Simulation summary

compound & space group & case & theory & calculated band gap [eV] & observed \\
\hline
rock-salt BaS & - & - & HSE06@PBE & 3.03 & band gap = 3.81 eV (NaCl type, single crystal, 2 K, indirect, X conduction band to Gamma valence band) \\
orthorhombic ScRuB2 & Pnma, orthorhombic & - & r2SCAN & 0.00 & - \\
trigonal BeSbF5 & P-3m1, trigonal & - & r2SCAN+rVV10 & 3.53 & - \\
orthorhombic FeCrS3 & Pnma, orthorhombic & - & r2SCAN+rVV10 & 0.72 & - \\
orthorhombic KVO3 & Pbcm, orthorhombic & - & HSE06 & 4.62 & band gap = 3.1 eV (powder, 295 K, diffuse reflectance) \\
Lu2Cd2O5 & Cmcm & - & HSE06 & 3.25 & - \\
monoclinic LiAsTe2 & Cc, monoclinic & - & G0W0 with spin-orbit coupling & 0.61 & - \\
body-centered cubic Rb & - & at 8 GPa & PBEsol & 0.00 & Rb (Im-3m) at ambient pressure: band gap = 0 eV (a metal, no gap) \\
cubic Sc3In & Pm-3m, cubic & - & PBE & 0.00 & - \\
rhombohedral KTaTe2 & R-3m, rhombohedral & - & r2SCAN & 0.00 & - \\
tetragonal Li2InGaTe4 & I-4, tetragonal & - & HSE06 & 2.22 & - \\
tetragonal BaGa2Se4 & I422, tetragonal & - & r2SCAN+rVV10 & 2.25 & - \\